With r²SCAN+rVV10 with HSE06 band edges, we obtain for a BaCu₄S₃(010) [Cmcm]/GaSb(110) [F-43m] stack a valence offset (film less substrate) of -0.14 eV and a conduction offset (film less substrate) of 0.11 eV. Calculations on Ti4W2C3P3 (C2/c) with DFT-r2SCAN yield a mean Bader charge (Ti) of 1.61 e, a mean Bader charge (W) of 1.35 e, a mean Bader charge (C) of -1.82 e and a mean Bader charge (P) of -1.22 e. Calculations on amorphous B₇₁N₂₉ (at.%, density 2.458 g/cm³) with r²SCAN+rVV10 (remark: a learned potential made the glass) yield a Cahill-Pohl minimum thermal conductivity at 300 K of 1.9 W/(m K), a Cahill-Pohl minimum thermal conductivity at high temperature of 3.8 W/(m K), a longitudinal speed of sound of 12.3 km/s and a transverse speed of sound of 7.30 km/s. With DFT-r2SCAN, we obtain for orthorhombic Ag2 Al8 Cu3 (Cmmm) a reflectance (450 nm) of 66 %, a reflectance (550 nm) of 60 %, a reflectance (633 nm) of 51 % and a reflectance (650 nm) of 49 %. Calculations on orthorhombic Fe1 Pd1 W2 (Cmme) with DFT-r2SCAN yield a calculated band gap of 0.00 eV. Calculations on orthorhombic Ca2 N4 Sr1 W1 (Pmn2₁) (calculated at 300 K) with DFT-r2SCAN yield a lattice thermal conductivity of 6.8 W/(m K), an isotopically pure lattice thermal conductivity of 6.9 W/(m K), a lattice thermal conductivity in 100 nm grains of 4.2 W/(m K), a lattice thermal diffusivity of 3.7 mm²/s, an isochoric heat capacity of 1.84 MJ/(m³ K) and a heat capacity weighted anharmonic linewidth percent of frequency of 1.8. With r²SCAN+rVV10, we obtain for orthorhombic Ba11 P10 (Immm) a mean electron mass of 1.10 electron masses. With r²SCAN+U, we obtain for trigonal Cd1 F6 Fe1 Tl1 (P-31c) a sizes of spin moments (with spin-orbit coupling, Fe) of 4.09 μB. Calculations on cubic N1 Ti3 Zn3 (Fd-3m) with r²SCAN+rVV10 yield a volume of 13.1 Å³ per atom. With DFT-r2SCAN, we obtain for a configurationally random alloy of BaZr₀.₉₀₅Ti₀.₀₉₅O₃ (Pm-3m) a mixing energy of 2.2 meV/atom, an interaction parameter of 0.127 eV per shared site, a density of 6.17 g/cm³ and a volume above Vegard's law of 0.0 %. Calculations on n-type carriers in monoclinic ordered Mg₀.₅Cd₀.₅Se (Cm) with r²SCAN + SOC yield a highest power factor over relaxation time (300 K) of 1.7 ×10¹⁰ W/(m K² s), a highest power factor over relaxation time (600 K) of 4.6 ×10¹⁰ W/(m K² s) and a highest power factor over relaxation time (900 K) of 8.2 ×10¹⁰ W/(m K² s). Calculations on the Ga-C pair (Ga_In–C_O) in bixbyite In₂O₃ with DFT-HSE06 yield a binding energy (positive if they attract) (Fermi level at the conduction band's bottom) of 1.16 eV and a binding energy (positive if they attract) (between neutral defects) of 1.16 eV. With DFT-PBEsol, we obtain for trigonal Ag2 Ca1 Se2 (P-3m1) a mean electron mass of 0.08 electron masses. Calculations on cubic Au1 Ga1 Mg1 Pd1 (F-43m) with DFT-r2SCAN yield an interband ε2 (0.5 eV) of 58, an interband ε2 (0.75 eV) of 24, an interband ε2 (1 eV) of 7.9, an interband ε2 (1.25 eV) of 4.0, an interband ε2 (1.5 eV) of 2.3 and an interband ε2 (2 eV) of 1.8. With DFT-r2SCAN, we obtain for orthorhombic La1 Sr1 Zn4 (Imm2) a unscreened plasma energy of free electrons of 3.36 eV, a least unscreened plasma energy over polarisations of 3.01 eV, a lowest plasmon of 11.80 eV, a plasmonic quality −ε1/ε2 at 633 nm of 0.57, a sunlight absorbed by an opaque piece of 35 % and a daylight through a 10 nm film of 29 %. Calculations on cubic La1 Pt1 Si1 (P2₁3) with DFT-r2SCAN yield a unscreened plasma energy of free electrons of 1.64 eV, a lowest plasmon of 13.44 eV, a sunlight absorbed by an opaque piece of 49 %, a daylight through a 10 nm film of 20 % and a mean interband ε2 from 800 to 2500 nm of 25. With DFT-r2SCAN, we obtain for a configurationally random alloy of SrZr₀.₅Hf₀.₅O₃ (Pnma) a mixing energy of 0.3 meV/atom, an interaction parameter of 0.005 eV per shared site, a density of 6.52 g/cm³ and a volume above Vegard's law of 0.0 %. Calculations on MgHgSe2 (P4/mmm) with RPA@r²SCAN yield an energy of mixing from MgSe and HgSe in the Fm-3m structure of 47.04 meV/atom. With HSE06 + SOC, we obtain for holes in AgAsS2 (R-3) a Seebeck coefficient at 900 K (doping 1e+18 per cm³) of 793 μV/K, a Seebeck coefficient at 900 K (doping 1e+19 per cm³) of 594 μV/K, a Seebeck coefficient at 900 K (doping 1e+20 per cm³) of 396 μV/K and a Seebeck coefficient at 900 K (doping 1e+21 per cm³) of 195 μV/K. With r²SCAN+rVV10, we obtain for CaCl2-type CaBr₂ (Pnnm) a bulk modulus of 26 GPa. Calculations on hexagonal Cr1 Hf6 In2 (P-62m) with DFT-r2SCAN yield a net moment of 0.00 μB per atom. Calculations on orthorhombic Ag5 In1 Mg6 (Immm) with DFT-r2SCAN yield a nearest neighbours (Mg–Ag) of 2.83 Å and a nearest neighbours (Mg–In) of 2.95 Å. Calculations on a Sr₃As₄(110) [Fdd2]/ZrOS(100) [P2₁3] stack with r²SCAN+rVV10 with HSE06 band edges yield a valence offset (film less substrate) of 1.38 eV and a conduction offset (film less substrate) of -0.971 eV. With HSE06+D3, we obtain for monoclinic C₁₄H₁₀Br₂ (P2₁/c) (at 1 gigapascals) a volume of 10.7 Å³ per atom. As measured, C14H10Br2 (P21/c) at ambient pressure has a volume of 11.83 Å³/atom (293 K, diffraction). With DFT-r2SCAN, we obtain for ScCu4Zn2 (I4/mmm) a plasma frequency of 5.58 eV, a rms Fermi velocity of 5.61 ×10⁵ m/s, a resistivity times mean free path of 9.70 ×10⁻¹⁶ Ω m², a lowest plasma frequency of 5.29 eV, a highest plasma frequency of 5.72 eV and a resistivity times mean free path along best axis of 9.24 ×10⁻¹⁶ Ω m². With DFT-r2SCAN, we obtain for triclinic H8 K2 N4 Zn1 (P-1) a gap slope with pressure of 138 meV/GPa, a calculated gap slope with log volume of -2.36 eV, a calculated least direct gap slope with log volume of -2.36 eV and a hydrostatic bulk modulus of 17.1 GPa. With DFT-r2SCAN, we obtain for monoclinic O15 Rb2 Si6 Ti1 (Cc) a refractive indices for light polarised (at θ = 85° from z and φ = 180° from x) of 1.612, a refractive indices for light polarised (along b) of 1.620 and a refractive indices for light polarised (at θ = 5° from z and φ = 0° from x) of 1.641. With DFT-r2SCAN, we obtain for cubic O6 Sc1 Sr2 V1 (Fm-3m) (remark: has imaginary modes) an electronic permittivity of 5.68, a refractive index of 2.38, a birefringence of 0.000, a reflectance below the gap of 0.167, an electronic polarisability of 17.8 Å³ per formula unit and a highest polar longitudinal frequency of 763 cm-1. Calculations on MgZnFe4O8 (R3m) with r²SCAN+U yield an elastic constant (C11) of 306 GPa, an elastic constant (C12) of 133 GPa, an elastic constant (C13) of 118 GPa, an elastic constant (C33) of 301 GPa, an elastic constant (C44) of 68.5 GPa and an elastic constant (C14) of 17.4 GPa. With DFT-r2SCAN, we obtain for δ-Pd₂Al₃ a highest phonon frequency of 371 cm-1, a mean phonon frequency of 212 cm-1, a Debye temperature of the mean phonon frequency of 407 K, a widest phonon gap of 25 cm-1, a zero point energy of 39.5 meV/atom and an isochoric specific heat at 298 K of 0.385 J/(g K). Calculations on tetragonal Ag1 B1 O4 Si1 (I-4) with DFT-r2SCAN yield a rms displacement at 298 K (O, c) of 0.092 Å and a rms displacement at 298 K (O, perpendicular to c) of 0.082 Å. With DFT-HSE06, we obtain for hexagonal Ba1 C4 Ce2 F1 Na1 O12 (P6₃/mmc) a calculated band gap of 4.54 eV.